Calculated properties

Within r2SCAN+rVV10, the cadmium manganese telluride Cd<sub>3</sub>Mn<sub>2</sub>Te<sub>5</sub> [I-4m2] is found to have an electron effective mass of 0.27 m_e.

Within r2SCAN+U, the magnesium manganese oxide MgMnO<sub>3</sub> [Pnma] (at 300 K) is found to have a lattice thermal conductivity within one 100 nm grain (a) of 5.2 W/(m K), a lattice thermal conductivity within one 100 nm grain (b) of 5.5 W/(m K) and a lattice thermal conductivity within one 100 nm grain (c) of 4.7 W/(m K).

the tantalum nickel arsenide Ta<sub>2</sub>NiAs [P2<sub>1</sub>/m] was studied in r2SCAN, where its volume equals 15.2 Å³/atom.

the Ti-W compound TiW [Pmmn] was studied in r2SCAN, where its bulk modulus equals 188 GPa.

Within r2SCAN, the Na-Tl-In compound Na<sub>2</sub>TlIn<sub>6</sub> [R-3m] is found to have a unscreened plasma energy of free electrons of 4.95 eV, a least unscreened plasma energy over polarisations of 4.43 eV, a lowest plasmon of 10.76 eV, a plasmonic quality −ε1/ε2 at 633 nm of 1.2, a sunlight absorbed by an opaque piece of 22 % and a daylight through a 10 nm film of 19 %.

Within r2SCAN, the In-Ga-Sn compound In<sub>6</sub>Ga<sub>2</sub>Sn [C2/m] is found to have a permittivity at 633 nm (ε1) of -43 and a permittivity at 633 nm (ε2) of 19.

Within r2SCAN, La2Pt4CuAl3 [P-4m2] is found to have an electrons per atom (filled shells, Cu 3d) of 9.7, a band centre from the Fermi level (filled shells, Cu 3d) of -2.79 eV, an electrons per atom (filled shells, Al 3p) of 2.1 and a band centre from the Fermi level (filled shells, Al 3p) of -3.35 eV.

the magnesium iron vanadium oxide Mg<sub>14</sub>FeVO<sub>16</sub> [Pmmm] was studied in r2SCAN+U and HSE06, where its static dielectric constant equals 10.1.

Within HSE06, the rubidium potassium plutonium chloride RbKPu<sub>2</sub>Cl<sub>8</sub> [P2/m] is found to have a theoretical band gap of 3.66 eV.

Within r2SCAN+U, beta-NaFeO<sub>2</sub> (at 600 K) is found to have a cubic forces at classical thermal displacements percent of harmonic of 29, a four phonon percent of heat carrying phonons scattering of 16 and a tunnelling percent of conductivity of 15.

the barium molybdenum selenide Ba<sub>2</sub>Mo<sub>15</sub>Se<sub>19</sub> [R-3c] was studied in r2SCAN, where its states at the Fermi level per eV per atom of its element (Ba 5d) equals 0.082, its states at the Fermi level per eV per atom of its element (Mo 4d) equals 0.79 and its states at the Fermi level per eV per atom of its element (Se 4p) equals 0.33.

Within r2SCAN+D3(BJ), the barium bismuth niobium oxide Ba<sub>2</sub>BiNbO<sub>6</sub> [C2/m] (+1.6% uniaxial strain along [001]) is found to have a volume of 15.7 Å³/atom.

Within r2SCAN, the Zr-W-Rh compound ZrWRh<sub>6</sub> [P4/mmm] is found to have a nearest neighbours (Rh–Rh) of 2.65 Å, a nearest neighbours (W–Rh) of 2.70 Å and a nearest neighbours (Zr–Rh) of 2.75 Å.

Ti<sub>2</sub>Pt<sub>2</sub>Ag<sub>2</sub>InAl [P-4m2] was studied in PBEsol, where its lowest optical phonon at the zone centre (negative if imaginary) equals 55.60 cm⁻¹.

Within PBEsol, the sodium lithium indium telluride NaLiIn<sub>2</sub>Te<sub>4</sub> [I-4] (+4.5% shear strain between [001] and [100]) is found to have an energy relative to the unstrained cell of 2.353 meV/atom and a shear stress of 0.479 GPa.

Y3N2 [C2/m] was studied in BLYP, where its density of states within about 0.4 eV of the Fermi level equals 0.427 states/eV per atom.

AlGaAs<sub>2</sub>(112) (P-4m2) [zincblende (110)] on a SnO<sub>2</sub>(100) (P4<sub>2</sub>/mnm) substrate, lattice match 2 was studied in r2SCAN+rVV10, where its work of separation equals 1.14 J/m², its shortest distance across equals 1.76 Å and its interface dipole equals -0.722 eV.

WSi<sub>2</sub>(101) (I4/mmm) on a Zr<sub>2</sub>Ni(101) (I4/mcm) substrate was studied in r2SCAN+rVV10, where its work of separation equals 4.24 J/m², its shortest distance across equals 2.31 Å and its contact potential equals 1.60 eV.

The point defect H<sub>i</sub> in olivine-type Mg<sub>2</sub>SnS<sub>4</sub> was studied in r2SCAN with HSE06 band edges, where its unpaired electrons (charge +1) equals 0.00, its unpaired electrons (charge 0) equals 1 and its unpaired electrons (charge -1) equals 0.00.

Within r2SCAN, InGa2Sn3 [Pn-3m] is found to have an electrons per atom (filled shells, In 5s) of 1.3, a band centre from the Fermi level (filled shells, In 5s) of -4.72 eV, an electrons per atom (filled shells, In 5p) of 1.6, a band centre from the Fermi level (filled shells, In 5p) of -3.98 eV, an electrons per atom (filled shells, Ga 4s) of 1.2 and a band centre from the Fermi level (filled shells, Ga 4s) of -6.29 eV.

Within r2SCAN+rVV10, ordered SiTe<sub>1.5</sub>S<sub>0.5</sub> [Cm] is found to have a distance to the next valence band of 0.53 eV.

InGa<sub>3</sub>PAs<sub>3</sub> [Amm2] was studied in SevenNet-0 (machine-learned potential), where its lowest optical phonon at the zone centre (negative if imaginary) equals 53.43 cm⁻¹.

Within r2SCAN, the Sr-Ga-Al compound SrGa<sub>2</sub>Al<sub>3</sub> [C2/m] is found to have a reflectance (450 nm) of 66 %, a reflectance (550 nm) of 65 %, a reflectance (633 nm) of 65 % and a reflectance (650 nm) of 65 %.

Within r2SCAN+rVV10, GdBr2F [P6_3/mmc] is found to have a magnetisation of 0.84 T.

the indium gallium telluride InGaTe [Imma] was studied in r2SCAN, where its formation energy equals -0.20 eV/atom.

Cu(111) (Fm-3m) on a SiSe<sub>2</sub>(100) (Ibam) substrate, lattice match 4 was studied in r2SCAN+rVV10 (remark: this method failed a lab check: work of separation), where its work of separation equals 0.374 J/m².

the scandium niobium oxide Sc<sub>3</sub>NbO [Pm-3m] was studied in r2SCAN, where its mean Bader charge (Sc) equals 1.26 e, its mean Bader charge (Nb) equals -2.22 e and its mean Bader charge (O) equals -1.55 e.

Within r2SCAN with HSE06 band edges, the point defect Ge<sub>i</sub> in cubic Mg<sub>2</sub>Ge (remark: further charges may be stable) is found to have a transition level above valence band (+2/+1) of 0.47 eV, a transition level below conduction band (+2/+1) of 0.04 eV, a transition level above valence band (+1/0) of 0.50 eV and a transition level below conduction band (+1/0) of 0.01 eV.

Within rVV10, C<sub>3</sub>H<sub>12</sub>AlN [R3m] (+3.6% biaxial strain in the (11-20) plane, other dimensions held) (remark: doubtful) is found to have a hole mass (harmonic mean over directions) of 3.184 m_e.

Within r2SCAN, Cs2TaCl6 [P-3m1] is found to have a volume of 30.2 Å³/atom. As measured, Cs2TaCl6 (Fm-3m) has a volume of 30.10 Å³/atom (200 K, diffraction).

Within r2SCAN+rVV10, ZnGe<sub>2</sub>F<sub>6</sub> [C2/c] is found to have an electron density of states mass of 4.4 m_e, an effective density of conduction states at 300 K of 2.3e+20 per cm³, a distance to the next conduction band of 0.00 eV, a hole mass of 1.8 m_e, a hole density of states mass of 2.1 m_e and an effective density of valence states at 300 K of 7.5e+19 per cm³.

the Ti-In compound TiIn<sub>2</sub> [P6/mmm] was studied in optB86b-vdW, where its volume equals 20.7 Å³/atom.